Computed values

G0W0 from r2SCAN run on Li3VO4 (Pmn21) finished: least direct gap by G0W0 from r2SCAN = 7.06 eV, excess of the least direct gap over the band gap by G0W0 from r2SCAN = 0.06 eV [measured: optical gap 3.87 eV (single crystal, UV-visible transmission edge)]
G0W0 from r2SCAN run on CaLa3ON3 (I-43m) finished: least direct gap by G0W0 from r2SCAN = 1.32 eV, excess of the least direct gap over the band gap by G0W0 from r2SCAN = 0.00 eV
G0W0 from r2SCAN run on AlB2LuO6 (C2, No. 5) finished: least direct gap by G0W0 from r2SCAN = 8.04 eV, excess of the least direct gap over the band gap by G0W0 from r2SCAN = 0.23 eV
G0W0 from r2SCAN run on K2PtS2 (Immm, No. 71), start: r²SCAN finished: least direct gap by G0W0 from r2SCAN = 3.44 eV, excess of the least direct gap over the band gap by G0W0 from r2SCAN = 0.65 eV
G0W0 from r2SCAN run on H2Si (Pnma, No. 62), start: r²SCAN finished: least direct gap by G0W0 from r2SCAN = 4.81 eV, excess of the least direct gap over the band gap by G0W0 from r2SCAN = 0.05 eV
G0W0 from r2SCAN run on LiSbSe2 (Fd-3m), start: r²SCAN finished: least direct gap by G0W0 from r2SCAN = 1.86 eV, excess of the least direct gap over the band gap by G0W0 from r2SCAN = 0.19 eV
G0W0 from r2SCAN run on KS3Sb (Pc, No. 7), start: r²SCAN finished: least direct gap by G0W0 from r2SCAN = 2.18 eV, excess of the least direct gap over the band gap by G0W0 from r2SCAN = 0.00 eV
G0W0 from r2SCAN run on β-gallium selenide finished: least direct gap by G0W0 from r2SCAN = 2.22 eV, excess of the least direct gap over the band gap by G0W0 from r2SCAN = 0.00 eV [measured: smallest direct gap 1.97 eV (powder, diffuse reflectance)]
G0W0 from r2SCAN run on barium hexafluorosilicate (BaSiF6) (R-3, No. 148) finished: least direct gap by G0W0 from r2SCAN = 12.89 eV, excess of the least direct gap over the band gap by G0W0 from r2SCAN = 0.00 eV
G0W0 from r2SCAN run on AlAsBe2Se2 (Pmn2_1, No. 31), start: r²SCAN finished: least direct gap by G0W0 from r2SCAN = 2.56 eV, excess of the least direct gap over the band gap by G0W0 from r2SCAN = 0.00 eV
G0W0 from r2SCAN run on rock-salt lithium hydride, start: r²SCAN finished: least direct gap by G0W0 from r2SCAN = 5.46 eV, excess of the least direct gap over the band gap by G0W0 from r2SCAN = 0.00 eV
G0W0 from r2SCAN run on ordered Ge0.5Si1.5MoN4 (P3m1, No. 156), start: r²SCAN finished: least direct gap by G0W0 from r2SCAN = 2.22 eV, excess of the least direct gap over the band gap by G0W0 from r2SCAN = 0.39 eV
G0W0 from r2SCAN run on ClFHRb (Cm, No. 8) finished: least direct gap by G0W0 from r2SCAN = 9.06 eV, excess of the least direct gap over the band gap by G0W0 from r2SCAN = 0.04 eV
G0W0 from r2SCAN run on AsCa2NSr (Pnma, No. 62), start: r²SCAN finished: least direct gap by G0W0 from r2SCAN = 1.72 eV, excess of the least direct gap over the band gap by G0W0 from r2SCAN = 0.00 eV
G0W0 from r2SCAN run on zinc disulfate (ZnS2O7) (P2_1/c, No. 14), start: r²SCAN finished: least direct gap by G0W0 from r2SCAN = 8.78 eV, excess of the least direct gap over the band gap by G0W0 from r2SCAN = 0.00 eV